MnCu3Te4 (space group P-43m) by DFT (PBEsol) => lattice parameter along the a axis 5.742 angstrom, calculated density 6.632 g/cm3, average nearest-neighbor distance ⟨dNN⟩ 2.531 angstrom, average distance between Cu and its 4 nearest neighbours 2.523 angstrom
CaTe (100)/SrTiO3 (100) junction by r²SCAN+rVV10 with HSE06 band edges => valence band step from SrTiO3 to CaTe 3.23 eV, conduction band step from SrTiO3 to CaTe 1.92 eV
YCoGe2 (space group Cmcm) by r2SCAN meta-GGA => avg. Bader vol. (Y) 15.6 Å^3, avg. Bader vol. (Co) 14.3 Å^3, avg. Bader vol. (Ge) 20.1 Å^3
YTi2Rh2 (space group I4/mmm, tetragonal) by DFT (PBEsol) => ΔHf -0.62 eV per atom
Fm-3m Cu(110) on Pnma LaLuO3(111) by r²SCAN+rVV10 => shortest nearest-neighbour distance across the interface 1.93 angstrom, interfacial dipole shift 2.20 eV
B2 CaO, mobile holes (h⁺) by r²SCAN with spin–orbit coupling => 600 K Seebeck coefficient when doped to 1e+18 carriers per cubic centimeter 701 μV K⁻¹, 600 K Seebeck coefficient when doped to 1e+19 carriers per cubic centimeter 503 μV K⁻¹, 600 K Seebeck coefficient when doped to 1e+20 carriers per cubic centimeter 308 μV K⁻¹, 600 K Seebeck coefficient when doped to 1e+21 carriers per cubic centimeter 140 μV K⁻¹
RbSb2 (space group C2/m, monoclinic), Te atom occupying a Sb lattice site (Te_Sb), site 4i at 0.43 0 0.18 by r²SCAN+rVV10 with HSE06 band edges => number of unpaired spins in charge state +1 0.00, number of unpaired spins in charge state 0 1, number of unpaired spins in charge state -1 0.00
Ruddlesden–Popper Li2SrTa2O7 (space group I4/mmm, tetragonal) by GW (G0W0@r²SCAN) => calculated bandgap 4.25 eV [experimental value: band gap 3.9 eV (powder, diffuse reflectance)]
MgGa2SnN4 (space group I-42m, tetragonal) by r2SCAN meta-GGA => Kurtz–Perry effective second-harmonic generation coefficient dKP 4.47 pm/V, maximum second-order NLO coefficient d for co-polarized fundamental and SH waves 6.11 pm/V, Miller's delta 0.042 pm/V
MgAl2Te4 (space group R-3m, rhombohedral) by r²SCAN+rVV10 => linear pressure coefficient of Eg -67.3 meV/GPa, calculated hydrostatic deformation potential of the gap (dE_g/dlnV) 1.86 eV, calculated derivative of the smallest direct gap with respect to ln V -2.74 eV, bulk modulus 27.6 GPa
Sr2CuO2F2 (space group I4/mmm, tetragonal), at 300 K by r2SCAN meta-GGA => κL ∥ a (within one 100 nm grain) 6.0 W m⁻¹ K⁻¹, lattice thermal conductivity κL of an individual 100 nm crystallite along the b axis 6.0 W m⁻¹ K⁻¹, c-axis lattice thermal conductivity of a single 100 nm grain 3.3 W m⁻¹ K⁻¹
NaCu15Ga16Te16S16 (space group P1) by r²SCANh => calculated band gap with SOC 1.57 eV, calculated density 5.28 g/cm3, decomposition energy (negative if stable) 48 meV per atom
GaAl3As2PSb (space group Pm, monoclinic) by DFT-LDA (remark: doubtful: the gap is so narrow that the bands may be inverted) => hole effective mass mh* harmonically averaged over directions 0.206 m₀
LaTe3 (space group Cmcm, orthorhombic), La interstitial migration, path: the easiest by r²SCAN+rVV10 on a learned potential's paths => migration energy barrier 0.10 eV
CaFeF5 (space group P2_1/c, monoclinic), neutral Ca-site vacancy (V_Ca), Ca-rich by r²SCAN+U => net magnetic moment change Δμ 2 Bohr magnetons
SnSTe (space group P2/m, monoclinic) by SCAN+rVV10 => DOS near EF (about ±0.2 eV) 0.200 states/eV per atom